DFT results

orthorhombic lithium thulium oxide (LiTmO2) [Pnma] by r2SCAN → low-frequency dielectric constant 14
trigonal VRu3H3 [P3m1] by r2SCAN → B_0 286 GPa
ScHfSi [Fmmm] by PBE → formation energy -0.6 eV atom⁻¹
cubic Ta4Os7Si6 [Im-3m] by PBE → formation energy -0.4 eV atom⁻¹
B2 lanthanum arsenide by r²SCAN+rVV10 → density 6.87 g/cm³, ΔE vs. competing phases 382 meV per atom, cohesive energy 5.10 eV atom⁻¹, DOS at the Fermi level 0.26 per eV per atom [measured: LaAs (Fm-3m): cohesive energy = 1039 kJ/mol (heats of formation)]
hexagonal Sr2Mg3Al [P6_3/mmc] by r2SCAN → magnetic moment 0.0 μB per atom
NbIr [P4/mmm] by PBEsol → B_0 284 GPa [measured: bulk modulus = 301 GPa (CuAu type)]
fluorite CdF2 [Fm-3m] by LDA → volume 12 Å3/atom [measured: volume = 13.03 Å³/atom (diffraction)]
cubic TiPdSi [F-43m] by PET-OMAD-S (machine-learned potential) → direction-averaged lattice contribution to the thermal conductivity at 300 K 29.54 W m-1 K-1, mean κ_lat of the monoisotopic crystal at T = 300 K 31.83 W m-1 K-1
orthorhombic hafnium germanate (HfGeO4) [Cmmm] by LDA → electron effective mass 0.34 m_e
stannite-type copper manganese tin sulfide by r2SCAN → density 4.38 g/cm³, ΔE vs. competing phases 6 meV per atom, cohesive energy 3.86 eV atom⁻¹ [measured: density = 4.38 g/cm³ (tetragonal)]
tantalum disulfide (TaS2), 2D slab, 2L, θ = 180°, S atop Ta by LDA → electronic density of states near the Fermi level (within about 0.2 eV) 0.756 states/eV per atom
tetragonal ThRhC [P4_2/mmc] by r2SCAN → density 10.60 g/cm³, ΔE vs. competing phases 123 meV per atom, cohesive energy 6.87 eV atom⁻¹, DOS at the Fermi level 0.37 per eV per atom
famatinite (Cu3SbS4), applied [110]–[001] shear of +0.75% by vdW-DF2 → electronic density of states near the Fermi level (within about 0.2 eV) 0.521 states/eV per atom, strain energy 0.079 meV per atom, shear component of the stress tensor 0.158 GPa
cubic Cr4SiS8 [F-43m] by r2SCAN → highest magnetic moment on any atom 2.72 μ_B, magnetic polarization J 0.00 T, energy gain of the FM state over the most stable alternative spin configuration -14 meV per magnetic atom
Föppl-structure lithium peroxide by HSE06 → theoretical minimum direct energy gap 4.68 eV, density 2.38 g/cm³, ΔE vs. competing phases -5 meV per atom [measured: optical gap = 3.0 eV (powder, 295 K, UV/Vis diffuse reflectance), density = 2.297 g/cm³]